Within DFT (r2SCAN), scandium rhodium silicide (Sc5Rh4Si6) (space group Immm) is found to have a reflectance (λ = 450 nm) of 47 %, a reflectance (λ = 550 nm) of 45 %, a reflectance (λ = 633 nm) of 42 % and a reflectance (λ = 650 nm) of 42 %. Within r2SCAN with HSE06 band edges, Bi on In's site in Bi3InMo2O12 (space group C2/c) (in the growth that favours it most) (remark: further charges may be stable) is found to have a defect formation energy at the valence band maximum (q = +2) of -2.39 eV, a defect formation energy at the valence band maximum (q = +1) of -0.96 eV and a defect formation energy at the valence band maximum (q = 0) of 0.36 eV. RuGa2 intermetallic (space group P4/mmm) was studied in OFR2, where its volume equals 15.9 Å³/atom. Within r2SCAN with HSE06 band edges, Sr on Ag's site in SrAgP (space group P63/mmc) (in the growth that favours it most) is found to have a defect formation energy at the valence band maximum (q = +1) of 1.55 eV and a defect formation energy at the valence band maximum (q = 0) of 2.44 eV. A silicon substitutional on tin (SiSn) in rutile O2Sn was studied in hybrid DFT (HSE06), where its (+2/+1) double donor level above the valence band equals 0.15 eV, its (+2/+1) double donor level below the conduction band equals 2.69 eV, its (+1/0) donor level above the valence band equals 0.49 eV and its (+1/0) donor level below the conduction band equals 2.35 eV. ordered Mg0.5Zn0.5Se (space group Pmn21) (at a temperature of 300 K) was studied in r2SCAN+rVV10, where its phononic part of the thermal conductivity equals 13 W/(m·K), its isotopically pure κph equals 14 W/(m·K), its lattice contribution to the thermal conductivity with 100 nm grains equals 6.2 W/(m·K), its thermal diffusivity α (lattice only) equals 8.0 mm²/s, its CV equals 1.60 MJ/(m³ K) and its heat-capacity-weighted mean anharmonic linewidth relative to frequency (%) equals 0.85. Sr6ZnRu2O12 (space group C2/m) was studied in DFT (r2SCAN), where its G-modulus equals 64.3 GPa, its Young's modulus (Y) equals 164 GPa, its negative ratio of transverse to axial strain equals 0.28, its density equals 5.63 g/cm³, its bulk modulus under hydrostatic loading equals 123 GPa and its universal anisotropy factor AU equals 0.04. Within DFT (r2SCAN), Rb2TeBr4I2 (space group I4/m) is found to have a lowest optical phonon frequency at Γ (imaginary shown as negative) of 23.31 1/cm, an ε∞ (isotropic average) of 4.006, a n∞ (orientational average) of 2.002 and a Δn (ne − no) of 0.179. Within DFT (r2SCAN), Y3Rh2AgIn3 intermetallic (space group P-62m) is found to have an energy below which phonons contribute half of the electrical resistivity at 77 K of 10 meV. Within DFT-PBEsol, ZrPdAuIn intermetallic (space group F-43m) is found to have a K0 of 152 GPa. Within perturbation theory (r2SCAN), Pb2P2Se6 (space group P21/c) (temperature: 900, bands: hse06, carriers: electrons, doping: 19) is found to have an optical dielectric constant (AMSET input) of 9.3. Within DFT (r2SCAN), magnesium nickel boride (MgNi2B2) (space group I4/mmm) (remark: metallic, and in good metals electrons carry most of the heat) is found to have an electronic contribution to the thermal conductivity at 300 K (Wiedemann–Franz law) of 48 W/(m·K), a K/μ of 2.07, a longitudinal wave speed cL of 7.59 km s⁻¹, a shear-wave speed cs of 4.12 km s⁻¹, a Debye-averaged speed of sound of 4.59 km s⁻¹, a TD of 639 K and a lower limit of lattice thermal conductivity of 1.9 W/(m·K). LaSc3N4 (space group P4/mmm) (on the lattice of YSc3N4) was studied in hybrid DFT (HSE06), where its calculated electronic band gap equals 0.00 eV. Within r2SCAN+SOC, a neutral vacancy on the carbon sublattice (VC) (site 1 of 4) in hafnium titanium carbide (Hf2Ti6C5) (space group Cm) (simulation box of 26 atoms) is found to have a DOS within ~0.4 eV of EF of 0.575 states/eV per atom. Within DFT (r2SCAN), CoPtFe5 (space group R3m) is found to have a DOS within ~0.2 eV of EF of 0.689 states/eV per atom, a degree of spin polarisation around EF of -58.76 % and a highest spin magnetic moment among all atomic sites of 3.082 μB. potassium manganese rhodium sulfide (K3MnRh3S8) (space group R-3m) was studied in DFT (r2SCAN), where its nearest-neighbour Rh–S distance equals 2.39 angstrom, its nearest-neighbour Mn–S distance equals 2.40 angstrom and its nearest-neighbour K–S distance equals 3.13 angstrom. Within DFT (r2SCAN), Ni5Cu6Zn intermetallic (space group Cmmm) is found to have a mean Bader atomic volume of nickel of 11.2 Å^3, a mean Bader atomic volume of copper of 11.0 Å^3 and a mean Bader atomic volume of zinc of 10.9 Å^3. Within r2SCAN+U, CaNiFeO(PO4)2 (space group Pnma) is found to have a Ni 3d orbital occupancy per atom of 8.1, a DOS-weighted average of E − E_VBM over occupied Ni 3d states of -2.32 eV, a Fe 3d orbital occupancy per atom of 5.6, a DOS-weighted average of E − E_VBM over occupied Fe 3d states of -5.50 eV, a P 3p orbital occupancy per atom of 1.0 and a DOS-weighted average of E − E_VBM over occupied P 3p states of -5.19 eV. A vacancy on the tin sublattice (VSn) in CdCu2SSnTe3 (space group Cm) (at the chemical potential limit most favorable to the defect) was studied in r2SCAN+rVV10 with HSE06 band edges, where its defect formation energy at the valence band maximum (q = +2) equals 1.77 eV and its defect formation energy at the valence band maximum (q = -3) equals 3.99 eV. CoPt3 intermetallic (space group P4/mmm) was studied in rSCAN, where its elastic modulus C12 equals 127.7 GPa, its elastic modulus C13 equals 192.1 GPa, its elastic modulus C33 equals 330.4 GPa, its elastic modulus C44 equals 100.4 GPa, its highest spin magnetic moment among all atomic sites equals 2.210 μB and its polycrystalline Poisson's ratio ν (Hill average) equals 0.332. Experimentally, CoPt3 (Pm-3m) has an ordered moment of 1.64 μB (for Co, polarized neutron diffraction). Within DFT (r2SCAN), Mg2PdZn intermetallic (space group P4/mmm) is found to have a volume of 16.5 Å³/atom. Within hybrid DFT (HSE06), a vacancy on the sulfur sublattice (VS) in zinc sulfide (ZnS) (space group P3m1) (site at 0 0 0.34, multiplicity 1, Wyckoff letter a) (remark: further charges may be stable) is found to have a (+2/0) transition level above the valence band of 1.57 eV, a (+2/0) transition level below the conduction band of 1.81 eV, a (0/−2) transition level above the valence band of 3.13 eV and a (0/−2) transition level below the conduction band of 0.26 eV. Rh2TiGa intermetallic (space group I4/mmm) was studied in DFT (r2SCAN), where its reflectance (λ = 450 nm) equals 51 %, its reflectance (λ = 550 nm) equals 51 %, its reflectance (λ = 633 nm) equals 49 % and its reflectance (λ = 650 nm) equals 48 %. Cd2Cl2HgO2 (space group C2/m) was studied in DFT (r2SCAN), where its conduction-band effective mass equals 0.34 m0.